Calculated properties

Calculations on Bi1 Hf2 O8 Y1 (P-1) with r2SCAN, harmonic, at constant volume yield a harmonic phonon specific heat Cph at 298 K using the r2SCAN functional of 233 J/(mol K).

In the lab, TiNi3 (P63/mmc) shows a heat capacity of 93.5 J/(mol K) (298 K). With r2SCAN, harmonic, at constant volume, we obtain for L12 TiNi3 a harmonic phonon specific heat Cph at 298 K using the r2SCAN functional of 91.2 J/(mol K).

Calculations on Ga3 O4 (C2/m) with r2SCAN, harmonic, at constant volume yield a harmonic phonon specific heat Cph at 298 K using the r2SCAN functional of 130.2 J/(mol K).

With r2SCAN, harmonic, at constant volume, we obtain for Ta1 Zn5 (Cmmm) (element: Zn) a harmonic phonon specific heat Cph at 298 K using the r2SCAN functional of 143.4 J/(mol K).

With r2SCAN, harmonic, at constant volume, we obtain for Hf4 N3 (R3m) a harmonic phonon specific heat Cph at 298 K using the r2SCAN functional of 142.8 J/(mol K).

With r2SCAN, harmonic, at constant volume, we obtain for CaO2 (C2/c) a harmonic phonon specific heat Cph at 298 K using the r2SCAN functional of 59.7 J/(mol K).

Calculations on Lu1 N2 Ta1 (P6_3/mmc) with r2SCAN, harmonic, at constant volume yield a harmonic phonon specific heat Cph at 298 K using the r2SCAN functional of 75.6 J/(mol K).

Calculations on Bi6 Hf9 Te16 (P-1) (element: Bi) with r2SCAN+rVV10, harmonic, at constant volume yield a harmonic phonon specific heat Cph at 298 K using the r2SCAN functional of 753 J/(mol K).

With r2SCAN, harmonic, at constant volume, we obtain for B2 Os1 W1 (P-6m2) a harmonic phonon specific heat Cph at 298 K using the r2SCAN functional of 72.8 J/(mol K).

With r2SCAN+rVV10, harmonic, at constant volume, we obtain for As2 Pd1 Pt1 Sr1 (P2_1/c) a harmonic phonon specific heat Cph at 298 K using the r2SCAN functional of 120.5 J/(mol K).

With r2SCAN+rVV10, harmonic, at constant volume, we obtain for Pt3 Te8 (R-3) a harmonic phonon specific heat Cph at 298 K using the r2SCAN functional of 268 J/(mol K).

Calculations on B12 Sc5 Ta2 (Immm) with r2SCAN, harmonic, at constant volume yield a harmonic phonon specific heat Cph at 298 K using the r2SCAN functional of 312 J/(mol K).

With r2SCAN, harmonic, at constant volume, we obtain for In2 O6 Sn1 Zn1 (R3) a harmonic phonon specific heat Cph at 298 K using the r2SCAN functional of 196 J/(mol K).

With r2SCAN, harmonic, at constant volume, we obtain for Al1 As1 Ga2 Se3 (Cm) (element: Se) a harmonic phonon specific heat Cph at 298 K using the r2SCAN functional of 161.0 J/(mol K).

With r2SCAN, harmonic, at constant volume, we obtain for Co2 Si2 U1 (I4/mmm) a harmonic phonon specific heat Cph at 298 K using the r2SCAN functional of 109.5 J/(mol K).

Calculations on Mg2 O8 Pt3 (C2/m) with r2SCAN, harmonic, at constant volume yield a harmonic phonon specific heat Cph at 298 K using the r2SCAN functional of 234 J/(mol K).

With r2SCAN, harmonic, at constant volume, we obtain for Ge1 Sc1 Si1 (Cmcm) a harmonic phonon specific heat Cph at 298 K using the r2SCAN functional of 67.8 J/(mol K).

Calculations on Be1 Te2 Zn1 (I-42d) with r2SCAN+rVV10, harmonic, at constant volume yield a harmonic phonon specific heat Cph at 298 K using the r2SCAN functional of 89.6 J/(mol K).

Calculations on YbGa2 (P63/mmc) with r2SCAN, harmonic, at constant volume yield a harmonic phonon specific heat Cph at 298 K using the r2SCAN functional of 72.3 J/(mol K).

With r2SCAN+rVV10, harmonic, at constant volume, we obtain for As2 Ba1 Ge1 (I-42d) a harmonic phonon specific heat Cph at 298 K using the r2SCAN functional of 95.2 J/(mol K).

With r2SCAN+rVV10, harmonic, at constant volume, we obtain for Cd2Sn2SbAs3 (C2) a harmonic phonon specific heat Cph at 298 K using the r2SCAN functional of 191.2 J/(mol K).

Calculations on chalcopyrite magnesium silicon arsenide (MgSiAs2) (element: Mg) with r2SCAN+rVV10, harmonic, at constant volume yield a harmonic phonon specific heat Cph at 298 K using the r2SCAN functional of 88.4 J/(mol K).

With r2SCAN+rVV10, harmonic, at constant volume, we obtain for Ca3 Cu4 Ge4 (Immm) a harmonic phonon specific heat Cph at 298 K using the r2SCAN functional of 261 J/(mol K).

With r2SCAN, harmonic, at constant volume, we obtain for La2 Pd4 Zn5 (Fmmm) a harmonic phonon specific heat Cph at 298 K using the r2SCAN functional of 265 J/(mol K).

Calculations on YOF (yttrium oxyfluoride) (C2/c) with r2SCAN, harmonic, at constant volume yield a harmonic phonon specific heat Cph at 298 K using the r2SCAN functional of 61.8 J/(mol K).

With r2SCAN, harmonic, at constant volume, we obtain for Ba2CaTeO6 (Fm-3m) a harmonic phonon specific heat Cph at 298 K using the r2SCAN functional of 200 J/(mol K).

Calculations on Rb1 Rh2 Sb2 (I4/mmm) with r2SCAN+rVV10, harmonic, at constant volume yield a harmonic phonon specific heat Cph at 298 K using the r2SCAN functional of 119.0 J/(mol K).

Calculations on Sb1 Sc3 Te2 (Immm) with r2SCAN+rVV10, harmonic, at constant volume yield a harmonic phonon specific heat Cph at 298 K using the r2SCAN functional of 143.4 J/(mol K).

As measured, ZrSi2 (Cmcm) has a heat capacity of 64.4 J/(mol K) (298 K). Calculations on ZrSi2 (Cmcm) with r2SCAN, harmonic, at constant volume yield a harmonic phonon specific heat Cph at 298 K using the r2SCAN functional of 65.4 J/(mol K).

In the lab, AlPO4 (P3221) shows a heat capacity of 93.18 J/(mol K) (298.15 K, low-temperature calorimetry). Calculations on AlPO4 (aluminum phosphate) (P-1) with r2SCAN, harmonic, at constant volume yield a harmonic phonon specific heat Cph at 298 K using the r2SCAN functional of 89.4 J/(mol K).

With r2SCAN, harmonic, at constant volume, we obtain for KVO3 (Pbcm) a harmonic phonon specific heat Cph at 298 K using the r2SCAN functional of 95.5 J/(mol K).

With r2SCAN+rVV10, harmonic, at constant volume, we obtain for RaSmCdPSe2 (Cmcm) a harmonic phonon specific heat Cph at 298 K using the r2SCAN functional of 143.4 J/(mol K).